DFT results

Q: What does a Pourbaix diagram (r2SCAN, with tabulated energies of ions and oxides) give for trigonal F6GeK2 (pH: 7)?
A: The Gibbs free energy relative to the stable Pourbaix phases at 1.23 V and pH 7 is 0.31 eV/atom, the dissolved plus gaseous atom fraction on an O- and H-free basis (pH = 7, E = 1.23 V) is 100 % and the volume ratio of oxygen-containing solid products to the parent phase at pH 7 and 1.23 V is 0.0.

Q: What does a Pourbaix diagram (r2SCAN, with tabulated energies of ions and oxides) give for MgPd2Sn [Fm-3m] (pH: 7)?
A: The Gibbs free energy relative to the stable Pourbaix phases at 1.23 V and pH 7 is 2.81 eV/atom, the dissolved plus gaseous atom fraction on an O- and H-free basis (pH = 7, E = 1.23 V) is 25 % and the volume ratio of oxygen-containing solid products to the parent phase at pH 7 and 1.23 V is 1.3.

Task: estimate the a Pourbaix diagram (r2SCAN, with tabulated energies of ions and oxides) result for Co4Si11Y3 [P4mm] (pH: 7).
Answer: Gibbs free energy relative to the stable Pourbaix phases at 1.23 V and pH 7 7.22 eV/atom, dissolved plus gaseous atom fraction on an O- and H-free basis (pH = 7, E = 1.23 V) 78 % and volume ratio of oxygen-containing solid products to the parent phase at pH 7 and 1.23 V 0.4

Q: What does a Pourbaix diagram (r2SCAN+U, with tabulated energies of ions and oxides) give for Sr5Cr4O9 [Amm2] (pH: 7)?
A: The Gibbs free energy relative to the stable Pourbaix phases at 1.23 V and pH 7 is 1.14 eV/atom, the dissolved plus gaseous atom fraction on an O- and H-free basis (pH = 7, E = 1.23 V) is 100 % and the volume ratio of oxygen-containing solid products to the parent phase at pH 7 and 1.23 V is 0.0.

Task: estimate the a Pourbaix diagram (r2SCAN, with tabulated energies of ions and oxides) result for LiMgSbO4 [C2/m] (pH: 7).
Answer: Gibbs free energy relative to the stable Pourbaix phases at 1.23 V and pH 7 0.20 eV/atom, dissolved plus gaseous atom fraction on an O- and H-free basis (pH = 7, E = 1.23 V) 50 % and volume ratio of oxygen-containing solid products to the parent phase at pH 7 and 1.23 V 0.7

Task: estimate the a Pourbaix diagram (r2SCAN+U+rVV10, with tabulated energies of ions and oxides) result for LiMnPO4·6H2O [R3] (pH: 7).
Answer: Gibbs free energy relative to the stable Pourbaix phases at 1.23 V and pH 7 0.05 eV/atom, dissolved plus gaseous atom fraction on an O- and H-free basis (pH = 7, E = 1.23 V) 67 % and volume ratio of oxygen-containing solid products to the parent phase at pH 7 and 1.23 V 0.1

Q: What does a Pourbaix diagram (r2SCAN, with tabulated energies of ions and oxides) give for anhydrite (CaO4S) [Cmcm] (pH: 7)?
A: The Gibbs free energy relative to the stable Pourbaix phases at 1.23 V and pH 7 is 0.08 eV/atom, the dissolved plus gaseous atom fraction on an O- and H-free basis (pH = 7, E = 1.23 V) is 100 % and the volume ratio of oxygen-containing solid products to the parent phase at pH 7 and 1.23 V is 0.0.